- ScAgO2 (#194): PET-MAD-S 1.6 (machine-learned potential) orientation-averaged phonon thermal conductivity at 300 K 20.61 W/(m·K), in-plane (⊥ c) lattice thermal conductivity at 300 K 20.10 W/(m·K), κ_L along the c axis at 300 K 21.62 W/(m·K), mean phonon thermal conductivity κ_ph at 300 K, excluding phonon-isotope scattering 20.71 W/(m·K)
- c-BN: PET-OMAD-S (machine-learned potential) orientation-averaged phonon thermal conductivity at 300 K 833.9 W/(m·K), mean phonon thermal conductivity κ_ph at 300 K, excluding phonon-isotope scattering 1590 W/(m·K) [measured: thermal conductivity = 7.4 W/(cm K) (zinc blende, 300 K, highest experimentally achieved)]
- ScAlN2 (#166): PET-OMAD-S+D3(BJ) (machine-learned potential) orientation-averaged phonon thermal conductivity at 300 K 28.49 W/(m·K), in-plane (⊥ c) lattice thermal conductivity at 300 K 29.08 W/(m·K), κ_L along the c axis at 300 K 27.30 W/(m·K), mean phonon thermal conductivity κ_ph at 300 K, excluding phonon-isotope scattering 28.50 W/(m·K)
- K4BeP2 (R-3m): PET-OMAD-S (machine-learned potential) orientation-averaged phonon thermal conductivity at 300 K 1.062 W/(m·K), in-plane (⊥ c) lattice thermal conductivity at 300 K 1.075 W/(m·K), κ_L along the c axis at 300 K 1.036 W/(m·K), mean phonon thermal conductivity κ_ph at 300 K, excluding phonon-isotope scattering 1.063 W/(m·K)
- wurtzite CdSe (P63mc), -2% biaxial strain in the (0001) plane: PET-OMat-S (machine-learned potential) orientation-averaged phonon thermal conductivity at 300 K 7.615 W/(m·K), in-plane (⊥ c) lattice thermal conductivity at 300 K 6.778 W/(m·K), κ_L along the c axis at 300 K 9.289 W/(m·K), mean phonon thermal conductivity κ_ph at 300 K, excluding phonon-isotope scattering 7.816 W/(m·K) [measured: CdSe (hexagonal, P63mc): thermal conductivity = 6.9 W/(m K) (single crystal, along c, undoped); unstrained CdSe (hexagonal, point group 6mm, P63mc): thermal conductivity = 6.2 W/(m K) (single crystal, in the basal plane, 293 K); unstrained CdSe (wurtzite, P63mc): thermal conductivity = 0.09 W/(cm K), or 9 W/(m K) (300 K)]
- BaCu2S2 (I4/mmm), -1.5% biaxial strain in the (001) plane: PET-MAD-S 1.6 (machine-learned potential) orientation-averaged phonon thermal conductivity at 300 K 1.923 W/(m·K), in-plane (⊥ c) lattice thermal conductivity at 300 K 1.982 W/(m·K), κ_L along the c axis at 300 K 1.804 W/(m·K), mean phonon thermal conductivity κ_ph at 300 K, excluding phonon-isotope scattering 1.933 W/(m·K) [measured: unstrained BaCu2S2 (I4/mmm): thermal conductivity = 0.6 W/(m K) (polycrystal, 295 K, total thermal conductivity), thermal conductivity = 0.86 W/(m K) (polycrystal, 295 K, laser flash)]
- alpha-AlF3 (R-3c), -1.5% biaxial strain in the (0001) plane: PET-OMat-S (machine-learned potential) orientation-averaged phonon thermal conductivity at 300 K 17.63 W/(m·K), in-plane (⊥ c) lattice thermal conductivity at 300 K 15.70 W/(m·K), κ_L along the c axis at 300 K 21.49 W/(m·K), mean phonon thermal conductivity κ_ph at 300 K, excluding phonon-isotope scattering 17.63 W/(m·K) [measured: AlF3 (phase not stated): thermal conductivity = 0.31 W/(m K) (cross-plane, 0.194-0.544 um film on sapphire)]
- GaBAs2 (#115): PET-OMat-S (machine-learned potential) orientation-averaged phonon thermal conductivity at 300 K 44.09 W/(m·K), in-plane (⊥ c) lattice thermal conductivity at 300 K 47.58 W/(m·K), κ_L along the c axis at 300 K 37.12 W/(m·K), mean phonon thermal conductivity κ_ph at 300 K, excluding phonon-isotope scattering 46.39 W/(m·K)
- Al2AsP (#115): PET-OMat-S (machine-learned potential) orientation-averaged phonon thermal conductivity at 300 K 53.49 W/(m·K), in-plane (⊥ c) lattice thermal conductivity at 300 K 57.65 W/(m·K), κ_L along the c axis at 300 K 45.16 W/(m·K), mean phonon thermal conductivity κ_ph at 300 K, excluding phonon-isotope scattering 53.49 W/(m·K)
- B2AsSb (#160), at 8 GPa: PET-OMat-S (machine-learned potential) orientation-averaged phonon thermal conductivity at 300 K 306.3 W/(m·K), in-plane (⊥ c) lattice thermal conductivity at 300 K 352.2 W/(m·K), κ_L along the c axis at 300 K 214.5 W/(m·K), mean phonon thermal conductivity κ_ph at 300 K, excluding phonon-isotope scattering 370.0 W/(m·K)
- InAl2N3 (#119): PET-OMat-S+D3(BJ) (machine-learned potential) orientation-averaged phonon thermal conductivity at 300 K 89.66 W/(m·K), in-plane (⊥ c) lattice thermal conductivity at 300 K 109.5 W/(m·K), mean phonon thermal conductivity κ_ph at 300 K, excluding phonon-isotope scattering 90.25 W/(m·K)
- wurtzite ZnTe: PET-OMAD-S+D3(BJ) (machine-learned potential) orientation-averaged phonon thermal conductivity at 300 K 17.43 W/(m·K), in-plane (⊥ c) lattice thermal conductivity at 300 K 16.60 W/(m·K), κ_L along the c axis at 300 K 19.10 W/(m·K), mean phonon thermal conductivity κ_ph at 300 K, excluding phonon-isotope scattering 18.26 W/(m·K) [measured: ZnTe (cubic, F-43m): thermal conductivity = 0.18 W/(cm K) (300 K)]
- KLiTe (#129): PET-OMat-S (machine-learned potential) orientation-averaged phonon thermal conductivity at 300 K 1.868 W/(m·K), in-plane (⊥ c) lattice thermal conductivity at 300 K 2.222 W/(m·K), κ_L along the c axis at 300 K 1.160 W/(m·K), mean phonon thermal conductivity κ_ph at 300 K, excluding phonon-isotope scattering 1.922 W/(m·K)
- LiBaAs (P-6m2), at 1 GPa: PET-OMAD-S (machine-learned potential) orientation-averaged phonon thermal conductivity at 300 K 3.046 W/(m·K), in-plane (⊥ c) lattice thermal conductivity at 300 K 2.966 W/(m·K), κ_L along the c axis at 300 K 3.206 W/(m·K), mean phonon thermal conductivity κ_ph at 300 K, excluding phonon-isotope scattering 3.066 W/(m·K)
- SnS2 (#122): PET-OMat-S (machine-learned potential) (remark: doubtful: it relaxed to a cell whose proportions differ from the given one's by over 8%) orientation-averaged phonon thermal conductivity at 300 K 2.009 W/(m·K), in-plane (⊥ c) lattice thermal conductivity at 300 K 1.914 W/(m·K), κ_L along the c axis at 300 K 2.201 W/(m·K), mean phonon thermal conductivity κ_ph at 300 K, excluding phonon-isotope scattering 2.030 W/(m·K) [measured: SnS2 (P-3m1): thermal conductivity = 3.45 W/(m K) (nanostructure, 16 nm, in the basal plane, 295 K, microfabricated thermoelectric measurement platform)]